Simulation summary

Experimentally, O3RuSr (Pnma) has a bulk modulus of 171.7 GPa (polycrystal, 97% dense, ultrasonic pulse-echo). orthorhombic O3RuSr (space group Cmcm) was studied in r2SCAN meta-GGA, where its bulk modulus K equals 168 GPa.
orthorhombic Fe6Ga6Tb (space group Immm) was studied in r2SCAN meta-GGA, where its bulk modulus K equals 127 GPa.
triclinic CuO8ScW2 (space group P-1) was studied in r2SCAN meta-GGA, where its bulk modulus K equals 115 GPa.
When B2Cr (P6/mmm) is measured, the bulk modulus is 228 GPa. Within vdW-DF3-opt2, AlB2-type B2Cr is found to have a bulk modulus K of 267 GPa.
monoclinic As2Co3O8 (space group P21/c) was studied in r2SCAN+U, where its bulk modulus K equals 123 GPa.
Cu2RhGa (space group P4/mmm) was studied in r2SCAN meta-GGA, where its bulk modulus K equals 183 GPa.
Within r2SCAN meta-GGA, monoclinic Al2As3Ga (space group Cc) is found to have a bulk modulus K of 75 GPa.
rhombohedral AuNi8Sc3 (space group R3m) was studied in r2SCAN meta-GGA, where its bulk modulus K equals 164 GPa.
Within r2SCAN meta-GGA, orthorhombic K2HgCl4·H2O (space group Pbam) is found to have a bulk modulus K of 18 GPa.
orthorhombic Ba3Bi4O12 (space group Pmm2) was studied in r2SCAN meta-GGA, where its bulk modulus K equals 119 GPa.
SrRu2GeAs (space group I4mm) was studied in r2SCAN meta-GGA, where its bulk modulus K equals 89 GPa.
Pt2Ni2CuRu3 (space group I4mm) was studied in r2SCAN meta-GGA, where its bulk modulus K equals 261 GPa.
Within r2SCAN+U, triclinic CaCrO8P2Sr (space group P-1) is found to have a bulk modulus K of 77 GPa.
Within r2SCAN+U, monoclinic CoIrO6Sr3 (space group C2/c) is found to have a bulk modulus K of 118 GPa.
trigonal STeTi (space group P3m1) was studied in r2SCAN+rVV10, where its bulk modulus K equals 33 GPa.
tetragonal HSbSr2 (space group P4/nmm) was studied in PET-MAD-S 1.6 (machine-learned potential), where its bulk modulus K equals 36 GPa.